Computed values

L10 HgPd by AM05 => volume 17 Å^3/atom; vs measured: volume 16.91 Å³/atom (diffraction)
cubic cesium manganese fluoride (Pm3̄m) by G₀W₀@HSE06 => smallest direct QP gap between same-spin bands from one-shot GW on HSE06 8.33 eV, CBM exchange splitting (G0W0, HSE06 starting point) 0.00 eV, G0W0 quasiparticle band gap with an HSE06 starting point 8.30 eV, splitting between majority- and minority-spin valence band edges in HSE06-based G0W0 0.00 eV
Sn₂CdCaO₆ (R3) by HSE => calculated minimum direct band gap 3.19 eV, ρ_calc 6.19 g cm⁻³, ΔE vs. competing phases 59 meV atom⁻¹
ordered Mg₀.₅Zn₀.₅O (Pna2₁) by HSE => calculated energy gap 3.9 eV; vs measured: Mg0.5Zn0.5O (alloy): band gap 4.5 eV (film)
CoCa₂O₄ (Fd3̄m) by r²SCAN+U => volume 13 Å^3/atom
InGdSr₂S₄ (I4/mmm) by GGA-PBE => largest atom-resolved magnetic moment 6.80 μ_B, saturation magnetisation μ_0M_s 0.00 T, Fermi-level spin polarization magnitude 0.0 %, energetic preference for ferromagnetism over the lowest-lying alternative ordering -1 meV per magnetic atom
Cs2PtH4 (P42/mnm) by r²SCAN+rVV10 => total magnetic moment per atom 0.0 μB per atom
MoNb₃N₄ (P6̄m2) by GGA-PBE => volume 11 Å^3/atom
tricobalt phosphide (Co₃P) (I4̄) by r²SCAN => largest atom-resolved magnetic moment 1.81 μ_B, saturation magnetisation μ_0M_s 1.03 T, Fermi-level spin polarization magnitude 51 %, energetic preference for ferromagnetism over the lowest-lying alternative ordering 43 meV per magnetic atom
lead iodide (PbI₂) (C2/m) by GGA-PBE => calculated minimum direct band gap 1.13 eV; vs measured: PbI2 (hexagonal, P-3m1): band gap 2.57 eV
hexagonal yttrium fluorosulfide by r²SCAN+D3 => ρ_calc 3.96 g cm⁻³, ΔE vs. competing phases 64 meV atom⁻¹; vs measured: density 3.97 g/cm³ (hexagonal β, X-ray density)
GaTa4Se8 (F-43m), (001) surface, 15.5 Å film by GGA-PBEsol => nearest-neighbor distance averaged over all atoms 2.487 Å, distance between the top and bottom atomic planes of the slab 13.36 Å, minimum atomic pair distance r_min 2.441 Å
cubic strontium fluoride by r²SCAN => ρ_calc 4.30 g cm⁻³, ΔE vs. competing phases -872 meV atom⁻¹, cohesive energy (E_coh) 5.42 eV per atom; vs measured: density 4.277 g/cm³ (fluorite, 298 K, X-ray), cohesive energy 5.3 eV per atom (atomization energy of the solid)
TaNaH₄ (P4/mmm) by r²SCAN => ρ_calc 6.53 g cm⁻³, cohesive energy (E_coh) 3.26 eV per atom, density of states at the Fermi level 0.05 per eV per atom
HfSiC2 (R3m), -2% uniaxial strain along [0001] by optB88-vdW => ΔE vs. the undeformed cell 5.356 meV atom⁻¹, uniaxial stress (+ tensile, − compressive) -6.497 GPa
hexagonal potassium antimonide, (0001) plane strained biaxially by +1% by SevenNet-l3i5 (machine-learned potential) => lowest Γ-point phonon frequency excluding acoustic modes (imaginary reported as negative) 30.33 cm^-1
cubic perovskite PdRbF₃ by HSE => largest atom-resolved magnetic moment 1.38 μ_B, saturation magnetisation μ_0M_s 0.00 T
TaTlO₃ (R3m) by r²SCAN+rVV10 => ρ_calc 10.85 g cm⁻³, ΔE vs. competing phases 72 meV atom⁻¹, cohesive energy (E_coh) 6.29 eV per atom
MnFeCo2P2 (P21/m) by GGA-PBE => total magnetic moment per atom 0.8 μB per atom
gallium antimonide (GaSb) (P4/mmm) by PET-OMAD-S (machine-learned potential) (remark: without LO-TO splitting) => highest optical phonon frequency at Γ 112 cm^-1; vs measured: GaSb (F-43m): highest zone-centre phonon 226 cm⁻¹ (by Raman scattering, on a bulk sample)
KLiZnN₁₂ (I222) by HSE => calculated minimum direct band gap 5.17 eV
CrV (Pm3̄m) by GGA-PBEsol => bulk elastic modulus 238 GPa
SnCoY (Pnma) by r²SCAN => ρ_calc 7.00 g cm⁻³, ΔE vs. competing phases 66 meV atom⁻¹, cohesive energy (E_coh) 4.54 eV per atom, density of states at the Fermi level 0.53 per eV per atom
hexagonal gallium nitride, fixed AlN cell by PBE0 => calculated min. direct gap 4.591 eV; vs measured: unstrained GaN (P63mc): band gap 3.4 eV (bulk)
Bi₂MnSe₂Te₂ (R3̄m), isolated sheet, 1L nanosheet by LDA => cleaving energy 0.3 J m⁻²
Co₂BiLaO₆ (P4mm) by r²SCAN+U => ρ_calc 7.09 g cm⁻³, ΔE vs. competing phases 115 meV atom⁻¹
SmCd2Ga2 (I4/mmm) by the free ion's multiplets => free-ion μ_eff of the f ion at room temperature 1.6 μ_B
SnTiOs₂ (Fm3̄m) by r²SCAN => ρ_calc 14.61 g cm⁻³, ΔE vs. competing phases 92 meV atom⁻¹, cohesive energy (E_coh) 6.36 eV per atom
PdRhLiGe (F4̄3m) by r²SCAN => E_form -0.6 eV per atom
thallium(I) phosphate (Tl₃PO₄) (P6₃) by r²SCAN => ρ_calc 7.34 g cm⁻³, cohesive energy (E_coh) 4.31 eV per atom
ZrGeTe (P4/nmm), compare: elements by RPBE => V0 (RPBE) 30.40 Å^3/atom, RPBE formation energy -0.773 eV per atom; vs measured: volume 21.42 Å³/atom (diffraction)
2H-zinc sulfide, (112̄0) plane strained biaxially by -2% by r²SCAN => calculated energy gap 3.0 eV; vs measured: unstrained ZnS (2H, P63mc): band gap 3.91 eV (2 K, gap at Gamma)